DFT results

Formula	Space group	System	Functional	Remark	Result	measured
orthorhombic CdPdCa	Pnma	-	r²SCAN	-	plasma frequency 4.66 eV; root-mean-square Fermi velocity 6.73 ×10⁵ m/s; product of resistivity and mean free path 16.2 ×10⁻¹⁶ Ω m²; lowest plasma frequency ωp 4.56 eV; maximum Drude plasma frequency 4.81 eV; resistivity–mean free path product along the best axis 15.4 ×10⁻¹⁶ Ω m²	-
orthorhombic Sc4CaSb5	Immm	-	r2SCAN+rVV10	-	ε″ (interband, 3 eV) 13; ε″ (interband, 5 eV) 7.6	-
monoclinic SrGeV2O8	C2/m	-	r²SCAN	-	2p-projected electron count per O site in the occupied bands 4.9; occupied O 2p band center relative to the valence band maximum -2.15 eV	-
In4GaSb2As3	Cm	+1% biaxial strain in the (100) plane, other dimensions held	GAM	-	E_strain 1.647 meV atom⁻¹; mean in-plane stress (negative in compression) 0.872 GPa	-
orthorhombic strontium disulfide	Immm	-	r2SCAN+rVV10	-	magnitude of the S quadrupole coupling constant 46.9 MHz; highest zero-field quadrupole resonance frequency of the S nuclei 23.4 MHz	-
orthorhombic Bi2Sn2Sc5	Cmce	-	r²SCAN	-	average Bader charge of Sc 1.45 e; average Bader charge of Sn -1.91 e; average Bader charge of Bi -1.72 e	-
tetragonal MoTaV4Zr2Ge4	I4mm	-	HSE06	-	average DOS within approximately ±0.4 eV of the Fermi level 0.327 states/eV per atom	-
rhombohedral Y8GeTe3S3	R-3m	-	r2SCAN+rVV10	-	bulk modulus B 71 GPa	-
orthorhombic AlB3P2Sb2	Cmm2	12 GPa	MS1	-	average DOS within approximately ±0.2 eV of the Fermi level 0.032 states/eV per atom	-
brownmillerite barium indate	-	-	r²SCAN	-	lowest zone-center optical phonon frequency (negative if imaginary) 79.67 1/cm	-
monoclinic Zn2CdRb2O4	C2/m	-	N12-SX	-	computed energy gap 2.56 eV	-
double perovskite YSr2SbO6	-	(11-3) surface	r²SCAN	-	surface energy per unit area 1.35 J/m²	-
monoclinic RhNaRb2I5Br	Cm	-	r²SCAN	-	cell volume per atom 40.6 Å³ per atom	-
tetragonal Pt3Rh4Mo	I4/mmm	-	r²SCAN	-	ε1 at 633 nm -27; imaginary relative permittivity (2nk) at 633 nm 38	-
monoclinic Al4Y2Sr6O15	C2	missing Sr atom (VSr), 4c site (0.16, 0.56, 0.97), most favorable growth conditions for this defect	r2SCAN with HSE06 band edges	further charges may be stable	formation energy at the VBM for charge state -1 4.40 eV; formation energy at the VBM for charge state -2 6.06 eV	-
Rb2Ba2Mg7Ga4F24	Fd-3m	-	GGA-PBEsol	-	fully quasi-harmonic average linear thermal expansivity at room temperature using the PBEsol functional 25.6 ×10⁻⁶ K⁻¹; fraction of the positive contribution to thermal expansion canceled by modes with negative Grüneisen parameters at room temperature (PBEsol) 0.00 %	-
rhombohedral Mg5SSeTe3	R3m	-	LAK	-	computed energy gap 2.50 eV	-
cubic Pt4Y3Ba8O18	Pm-3m	-	HSE06	-	computed single-spin-channel band gap 1.73 eV	-
rhombohedral AgLaO2	R-3m	-	HSE06	-	300 K lattice thermal conductivity (LTC) along a from the Peierls–Boltzmann equation using HSE06 11.92 W/m·K; lattice contribution to the thermal conductivity along b at room temperature (Boltzmann transport, HSE06 hybrid functional) 11.92 W/m·K; κL,c (300 K, BTE, HSE06) 18.24 W/m·K; phonon mean free path at which the normalized cumulative κL reaches 0.5 (BTE with HSE06, T = 300 K) 120.2 nm; mean lattice contribution to the thermal conductivity at room temperature with all elements monoisotopic (Boltzmann equation, HSE06) 14.18 W/m·K; relative contribution of four-phonon processes to the scattering of heat-carrying modes at room temperature, from the Boltzmann transport equation with HSE06 10.5 %	-
beta-PbO2	P42/mnm	+0.75% uniaxial strain along [100]	MACE-MPA-0 (machine-learned potential)	-	cell volume per atom 14.9 Å³ per atom	unstrained PbO2 (P42/mnm): volume = 13.88 Å³/atom (diffraction)
Hg11ZnS12	P1	temperature: 600, bands: hse06, carriers: electrons, doping: 19	AMSET without the carriers' screening of phonons (r2SCAN's bands fitted to HSE06's, with spin-orbit coupling)	-	Seebeck coefficient calculated with AMSET at 600 K and an electron concentration of 10¹⁹ cm⁻³ -382 μV/K; maximum n-type power factor at 600 K (AMSET) 5.2 μW/(cm K²); peak n-type thermoelectric power factor S²σ at 600 K along the most favorable axis, from AMSET 7.1 μW/(cm K²); thermoelectric power factor (PF) anisotropy ratio, best/worst axis, with electron doping optimised for the best axis (AMSET, T = 600 K) 3.3; peak dimensionless figure of merit for electron carriers at 600 K with an assumed phonon thermal conductivity κph 0.26	-
Cu2MnS3	Cmc21	-	r2SCAN + SOC	-	μ₀H_K 0.75 T; hardness parameter κ 1.08; theoretical (BH)_max 21 kJ/m³; spin magnetization 0.32 T	-
tetragonal Ga2Rh2Ca	I4/mmm	-	r²SCAN	-	plasma frequency 3.01 eV; root-mean-square Fermi velocity 5.21 ×10⁵ m/s; product of resistivity and mean free path 29.9 ×10⁻¹⁶ Ω m²; lowest plasma frequency ωp 2.42 eV; maximum Drude plasma frequency 3.26 eV; resistivity–mean free path product along the best axis 26.2 ×10⁻¹⁶ Ω m²	-
rhombohedral cobalt metastannate	R3c	calculated at 600 K	r2SCAN+U	-	median phonon mean free path for heat conduction 32 nm; median group speed of heat-conducting phonon modes 3.4 km s⁻¹; median lifetime of heat-carrying phonons 8.6 ps	-